Computed values

NbTiSe2 (P-3m1)
functional: r2SCAN
magnetic moment per atom: 0.00 μB/atom

Ba2La2Mn4O11 (I4/mmm)
functional: r2SCAN+U
largest site-resolved magnetic moment: 3.28 Bohr magnetons
saturation magnetic polarisation J_s: 0.00 T
energy change from FM to the most stable non-FM ordering: -9 meV per magnetic atom

ScMnNi4 (F-43m)
functional: r2SCAN
ρ: 7.30 g/cm3
energy above the convex hull of competing phases: -14 meV per atom
cohesion energy: 4.68 eV/atom
DOS at the Fermi level: 0.84 per eV per atom

orthorhombic K3SbS4
functional: PBE
formation energy: -0.90 eV/atom

In4HgPd5 (P4/mmm)
functional: r2SCAN
cell volume per atom: 17.5 Å³/atom

Li2CaGeO4 (I-42m)
functional: HSE06
cell volume per atom: 10.9 Å³/atom
lab value: volume = 10.89 Å³/atom (diffraction)

NiMoTi2 (Fm-3m), point defect V(Ni) (q = 0), 32-atom cell, chemical potentials of the pure elements
functional: PBEsol
E_f: 2.99 eV

A15 CoV3
functional: PBEsol
frequency of the lowest Γ-point optical mode (negative values denote imaginary frequencies): 169.2 cm^-1

Pd3Au on Pd(111) with an interlayer of Au (T = 0 °C, strain = −2%)
functional: VASP (RPBE)
d-band center: -1.47 eV
minimum site-exchange energy with the second layer: -0.23 eV
CO adsorption energy E_ads: -1.44 eV
adsorbed CO coverage: 0.50 ML

CrFeCoS4 (P4_122)
functional: r2SCAN
magnetic moment per atom: 0.70 μB/atom

AlN with Mg impurities at 10^16 cm⁻³, grown at 1250 °C under conditions corresponding to 1 on a scale from anion-poor (0) to anion-rich (1)
functional: VASP (PBEsol)
acceptor level E_A: 0.253 eV

calcite (CaCO3)
functional: LDA
CBM effective mass: 1.68 m_0

Ge5Si (I-4m2)
functional: PET-OMAD-S (machine-learned potential)
K_0: 69 GPa

NaZn2GaO4 (Pmn21)
functional: HSE06
calculated direct gap E_g^dir: 3.48 eV

PtGaAl (I4/mmm)
functional: r2SCAN
cell volume per atom: 17.4 Å³/atom

Mg2Bi2Te5 (P-3m1)
functional: rev-vdW-DF2
ρ: 6.54 g/cm3